Crystal  Symmetry  System  Functional  Atomic volume [Å³/atom]  experiment
PbGe2Se2  P-3m1  -  r²SCAN+rVV10  27.8  -
A15 Nb3Ga  -  -  PET-OMat-S (machine-learned potential)  17.5  volume = 17.21 Å³/atom (diffraction)
B2 PdMg  -  -  PBE  16.1  volume = 15.19 Å³/atom (diffraction)
SrMn3O6  C2  -  r²SCAN  13.3  -
kotulskite (PdTe)  P63/mmc  -  PBEsol  21.0  volume = 21.17 Å³/atom (diffraction)
Pt2CuAl  P4/mmm  -  LDA  13.4  -
PbCl2-type BaBrCl  Pnma  -  r²SCAN+rVV10  30.8  -
rock-salt SrS  Fm-3m  -  LDA  25.7  volume = 27.27 Å³/atom (diffraction)
LaAlO3  I4/mcm  -  r²SCAN  10.9  LaAlO3 (Pm-3m): volume = 11.08 Å³/atom (diffraction)
Cu2BeSiSe4  I-4  -  r²SCAN  19.6  -
cooperite (PtS)  -  (001) biaxial strain, ε = -3%  PBE  18.4  unstrained PtS (P42/mmc): volume = 18.36 Å³/atom (diffraction)
ordered Sc0.5Ga0.5N  R-3m  (0001) biaxial strain, ε = +1%  PBE  10.8  -
FeNbTe2  Pmna  -  r²SCAN+rVV10  23.6  volume = 22.38 Å³/atom (diffraction)
Hf2NbCo4RhB2  P4/mbm  -  r²SCAN  12.5  -
EuF2  Fm-3m  -  r²SCAN  16.3  volume = 16.23 Å³/atom (diffraction)
SbPS4  C222_1  -  HSE06+D3  24.1  SbPS4 (P-1): volume = 25.58 Å³/atom (293 K, diffraction)